Simulation summary

crystal  space group  case  functional  remark  result  observed
monoclinic Ag₄P₂S₇  C2/c  -  r²SCAN  -  mean force-constant self-term for Ag 40 N/m; mean force-constant self-term for P 336 N/m; mean force-constant self-term for S 147 N/m  -
tetragonal In₂CaSb  P4/mmm  -  WC  -  cell volume per atom 26.4 Å³ per atom  -
orthorhombic CuAg₂NaCl₅  Cmc2₁  -  r2SCAN+U+rVV10  -  magnitude of the Cu quadrupole coupling constant 70.9 MHz; highest Cu NQR frequency 36.5 MHz  -
orthorhombic Cu₂Er₂O₅  Pna2₁  (1 0 0) surface, terminated by a half-occupied layer of O, with Cu, Er, a half-occupied layer of O, O, 2 O, Er, Cu, Cu, Er, 2 O, O, 2 O, Er, Cu, Cu, Er, 2 O, O, 2 O, Er, Cu, Cu, Er, 2 O and O beneath  r²SCAN  4f moments left out  atom-projected moment m of the Cu atoms closest to the surface 0.54 μ_B  -
Cu2SiO3  Pmmn  -  r2SCAN+U, of the electrons alone, at long wavelengths  -  optical birefringence 0.250; index of refraction 2.329  -
hexagonal Al₃PdRh₂Zr₃  P6̄2m  -  BLYP  -  calculated bandgap energy 0.00 eV  -
pyrochlore Y2Ti2O7  Fd-3m  -  r2SCAN+D4  -  formation energy -3.70 eV per atom  formation enthalpy = -3874 kJ/mol (298 K)
triclinic OsSr₂TlO₆  P1  -  r²SCAN  -  hole mass 30° off [111̄] 2.8 m0; hole mass 20° off [11̄1̄] 4.2 m0; hole mass 24° off [101] 11 m0  -
rhombohedral Li₈SbS₆  R3̄  -  r²SCAN  -  cell volume per atom 16.9 Å³ per atom  -
chalcopyrite cadmium germanium phosphide  I4̄2d  -  OFR2  -  cell volume per atom 22.3 Å³ per atom  volume = 22.15 Å³/atom (diffraction)
orthorhombic Rh₃Sr₂Ge₂  Pmma  -  r²SCAN  -  reflectance at 450 nm 52 %; reflectance at 550 nm 49 %; reflectance at 633 nm 52 %; reflectance at 650 nm 53 %  -
AgLaOS(103) (P4/nmm)/AgScSe₂(101̄4) (P3̄m1)  -  -  r2SCAN+rVV10  -  ideal work of separation (W_sep) 1.41 J/m^2; shortest nearest-neighbour distance across the interface 1.96 angstrom; interfacial dipole -1.11 eV  -
Cu3AsO6  P-1  -  r²SCAN  -  formation energy -0.86 eV per atom  -
InAl3AsSb3  R3m  -  HSE  -  lowest ω_opt(Γ) (< 0 if imaginary) 36.31 cm⁻¹  -
Ta3Co  P4/mmm  -  GGA-PBEsol  -  elastic tensor component C13 172.8 GPa; elastic tensor component C33 295.6 GPa; elastic tensor component C44 66.90 GPa; polycrystalline Poisson's ratio ν (Hill average) 0.378; longitudinal acoustic velocity (polycrystalline average) 4.366 km s⁻¹; polycrystalline transverse sound velocity 1.936 km s⁻¹  -
monoclinic MoYCa₂O₆  C2/m  -  r2SCAN+U  -  distance to the convex hull 53 meV/atom; density ρ 4.56 g cm⁻³  -